Q: What does MS-B86bl give for Sn2SeO5 [P-421c]?
A: The calculated smallest direct gap is 3.189 eV.

Q: What does PBEsol0 give for MgZrN2 [R-3m] (-3% biaxial strain in the (0001) plane, other dimensions held)?
A: The calculated smallest direct gap is 3.536 eV.

Task: estimate the hybrid DFT (HSE06) result for Cr₂InNaO₈ [#12] (cell parameters taken from NaGaCr₂O₈).
Answer: calculated smallest direct gap 3.954 eV

Task: estimate the GW (G0W0@HSE06) result for AlGaS₂Se [#8] (uniaxial [010] strain of +2.4%, laterally clamped).
Answer: calculated smallest direct gap 3.682 eV

Task: estimate the v2-sregTM result for rhombohedral barium bismuthate [#148] (shear strain of +2.25% between the [11̄00] and [0001] directions) (remark: doubtful: the cells may differ in a second way, such as a distortion that only some of them made, so their differences needn't come from the stated change).
Answer: calculated smallest direct gap 1.204 eV

Task: estimate the GW (G0W0@HSE06) result for 3R-MoSSe [R3m] (-1.5% biaxial strain in the (0001) plane).
Answer: calculated smallest direct gap 2.347 eV

Task: estimate the HSE06@PBE result for SnSi₃O₈ [#71] (ε_[100] = -0.75%, uniaxial).
Answer: calculated smallest direct gap 5.788 eV

Q: What does r2SCAN0 give for Mg₆GeO₈ [#225] (biaxial ε∥ = -1.5%, (001) plane)?
A: The calculated smallest direct gap is 7.488 eV.

Task: estimate the B1WC result for 4H-zinc sulphide.
Answer: calculated smallest direct gap 3.247 eV
When it is measured, the band gap is 3.85 eV (4H).

Task: estimate the PBEsol+U result for AgCuB₂S₄ [#82] (+2.4% equibiaxial strain in (100), other strain components zero).
Answer: calculated smallest direct gap 2.223 eV

Q: What does r2SCAN+rVV10 give for CBr₂Se₄ [#33] (ε_[010] = -0.75%, uniaxial)?
A: The calculated smallest direct gap is 1.927 eV.

Q: What does DFT-LDA give for Rb₂HCl [#123]?
A: The calculated smallest direct gap is 3.227 eV.

Task: estimate the DD-PBE0 result for SnCu₄SiS₆ [#8].
Answer: calculated smallest direct gap 1.223 eV
Experimentally, Cu2Sn0.5Si0.5S3 (alloy, Cc) has a band gap of 1.4 eV.

Task: estimate the HISS result for a CuAgGeSe₃(0 1 0) slab [#9] (d_slab = 18.1 Å).
Answer: calculated smallest direct gap 1.116 eV

Q: What does HISS give for Rb2NbSeBr3F2 [Fmm2]?
A: The calculated smallest direct gap is 3.072 eV and the hole mass (harmonic mean over directions) is 1.270 m_e.

Task: estimate the hybrid DFT (HSE06) result for Ge₃CO₈ [#5].
Answer: calculated smallest direct gap 5.901 eV

Q: What does hybrid DFT (HSE06) give for BeCaSe₂ [#8]?
A: The calculated smallest direct gap is 2.838 eV.

Task: estimate the hybrid DFT (HSE06) result for the (101) surface of TlAlPo2 [I4/mcm] (10.7 Å film).
Answer: calculated smallest direct gap 1.222 eV

Q: What does HLE17 give for Ba₂SeF₂ [#139]?
A: The calculated smallest direct gap is 3.522 eV.

Q: What does LDA (VWN) give for Mg₂SrH₆ [#162] (biaxial ε∥ = -0.75%, (112̄0) plane)?
A: The calculated smallest direct gap is 2.584 eV.

Q: What does evGW0@r2SCAN give for Al₂GaN₃ [#36] (cell parameters taken from InAl₂N₃)?
A: The calculated smallest direct gap is 4.408 eV.
In the lab, Al2GaN3 (alloy, P63mc) shows a band gap of 4.87 eV (film, optical transmittance and reflectance).

Task: estimate the r2SCAN50 result for GaCsSe₂ [#15] (under 1.5 GPa pressure).
Answer: calculated smallest direct gap 6.166 eV

Q: What does r2SCAN+D3(BJ) give for rhombohedral antimony(III) telluride (ε_[11̄00] = -0.8%, uniaxial)?
A: The calculated smallest direct gap is 0.302 eV.

Q: What does hybrid DFT (HSE06) give for BaTiO3 [Amm2]?
A: The calculated smallest direct gap is 4.185 eV.
Measurements on BaTiO3 (tetragonal, P4mm) find a smallest direct gap of 3.13 eV (single crystal, 298 K, from k^2 extrapolation, optical absorption edge).